Experimental results

CsGdHgSe3 (Cmcm, Z = 4, 153 K, diffraction) | measured | volume of the conventional unit cell 754.6 Å³
Na4OI2 (anti-K2NiF4 type, I4/mmm, 14 atoms per cell) | measured | volume of the conventional unit cell 345.4 Å³
YbNi5 (P6/mmm, Z = 1, diffraction) | measured | volume of the conventional unit cell 80.2 Å³
Ba3ReO5Cl2 (Cmcm, Z = 4) | measured | volume of the conventional unit cell 924.9 Å³
Cr3GeN (P-421m, 10 atoms per cell, diffraction) | measured | volume of the conventional unit cell 115.9 Å³
HgBa2Ca3Cu4O10 (Hg-1234, P4/mmm, Z = 1, 79% Hg site occupancy, excess oxygen) | measured | volume of the conventional unit cell 280.7 Å³
BaNdInO4 (P21/c, Z = 4, 293 K, diffraction) | measured | volume of the conventional unit cell 441.9 Å³
K2Te (antifluorite, Fm-3m, 12 atoms per cell) | measured | volume of the conventional unit cell 544.9 Å³
Tm2Ni2In (Cmmm, Z = 2, polycrystal, X-ray powder diffraction) | measured | volume of the conventional unit cell 197 Å³
Lu2Mn2O7 (Fd-3m, Z = 8, powder, X-ray diffraction) | measured | volume of the conventional unit cell 942.1 Å³
K2CuCl4(H2O)2 (mitscherlichite, P42/mnm, 26 atoms per cell, artificial material, X-ray diffraction) | measured | volume of the conventional unit cell 440.8 Å³
K4CdCl6 (K4CdCl6 type, R-3c, hexagonal axes, 66 atoms per cell) | measured | volume of the conventional unit cell 1892 Å³
Se (hexagonal, P3121, 3 atoms per cell, 299 K, X-ray diffraction) | measured | volume of the conventional unit cell 81.79 Å³
CrO2 (rutile, P42/mnm, 6 atoms per cell) | measured | volume of the conventional unit cell 57.05 Å³
Co2PClO4 (C2/c, 64 atoms per cell, diffraction) | measured | volume of the conventional unit cell 833.5 Å³
K3PH14O11 (P21, 58 atoms per cell, 100 K, diffraction) | measured | volume of the conventional unit cell 585.3 Å³